Q: What does r2SCAN+U fit to orders, Monte Carlo give for MnGeO3 ilmenite (transition: Néel)?
A: The Néel temperature from energy mapping is 86 K.
Experimentally, it has a Néel temperature of 120 K (ilmenite, magnetic susceptibility).

Task: estimate the an independent-particle absorption spectrum (r2SCAN+rVV10, shifted to HSE06's gap) result for thorium titanium chloride (ThTiCl8) in C2.
Answer: birefringence at 589 nm 0.107, refractive index n (λ = 589 nm) 1.98 and calculated blueshift of the optical absorption onset from the electronic band gap 0.11 eV

Q: What does PBEsol on HSE06 bands+SOC give for GaAlN2 in P4/mmm (-2.4% biaxial strain in the (001) plane) (remark: doubtful)?
A: The Tr(μh)/3 at T = 300 K is 71.49 cm²/(V s), the average μh in the strain plane at 300 K is 106.6 cm²/(V s) and the 300 K hole mobility in the direction normal to the strained plane is 1.263 cm²/(V s).
Experiment gives Al0.5Ga0.5N (alloy, wurtzite, P63mc) a hole mobility of 2.7 cm²/(V s) (film, 2.2e+17 carriers per cm³, p-type, Mg-doped, on AlN/sapphire template).

Q: What does LDA give for L21 GaNi2Ti?
A: The elastic modulus C44 is 106.2 GPa, the VRH Poisson's ratio is 0.367, the speed of sound (longitudinal, polycrystalline) is 5.903 km/s, the polycrystalline transverse sound velocity is 2.706 km/s and the Debye temperature ΘD from the average sound velocity is 397.5 K.

Q: What does DD-r2SCANH with spin-orbit coupling give for SrPbLuTaO6 in R3?
A: The DD-r2SCANH minimum direct gap minus fundamental gap is 0.09 eV.

Q: What does r2SCAN give for PaYPoO6 in Cmcm?
A: The εs is 57.

Q: What does HSE06 give for potassium actinium sulfide (KAcS2) in R-3m?
A: The net magnetization is 0.0 μB/atom.

Task: estimate the r2SCAN result for CdCsPO4 in P63.
Answer: mass density 4.43 g/cc, energy above the lowest-energy combination of other phases 21 meV per atom and cohesion energy 4.54 eV atom⁻¹

Task: estimate the GFN1-xTB (tight binding) result for diamond-cubic Ge.
Answer: cell volume per atom 24 Å³ per atom
In the lab, it shows a volume of 22.64 Å³/atom (298 K, diffraction).

Task: estimate the PBEsol result for AlZrCN in R3m.
Answer: formation enthalpy -0.8 eV atom⁻¹

Task: estimate the PBEsol result for B3 AlP (+1.6% biaxial strain in the (110) plane).
Answer: frequency of the lowest Γ-point optical mode (negative values denote imaginary frequencies) 418.1 cm-1, average lattice thermal conductivity at 300 K 80.49 W/m·K and mean κ_lat of the monoisotopic crystal at T = 300 K 80.49 W/m·K
In experiments on unstrained AlP (sphalerite, F-43m), the thermal conductivity is 92 W/(m K) (300 K).

Task: estimate the PBEsol result for molybdenum nickel phosphide (MoNiP2) in P63/mmc.
Answer: formation enthalpy -0.7 eV atom⁻¹

Q: What does MACE-MPA-0 (machine-learned potential) give for α-AlLiO2 in R-3m (+1.6% biaxial strain in the (11-20) plane, other dimensions held)?
A: The strain energy per atom is 4.843 meV per atom and the mean in-plane stress σ∥ (positive = tensile) is 5.597 GPa.

Q: What does r2SCAN give for strontium manganese gallium oxide (Sr2MnGaO5) in Cmc21?
A: The calculated band gap Eg is 2.0 eV.

Task: estimate the r2SCAN result for wolframite-type MgWO4 in P2/c.
Answer: mass density 6.89 g/cc, energy above the lowest-energy combination of other phases -99 meV per atom and cohesion energy 6.16 eV atom⁻¹
As measured, it has a density of 6.89 g/cm³.

Task: estimate the HSE06+D3 result for mercury hafnium chloride (Hg2HfCl6) in P-1.
Answer: calculated minimum direct band gap 3.19 eV, mass density 5.72 g/cc and energy above the lowest-energy combination of other phases 13 meV per atom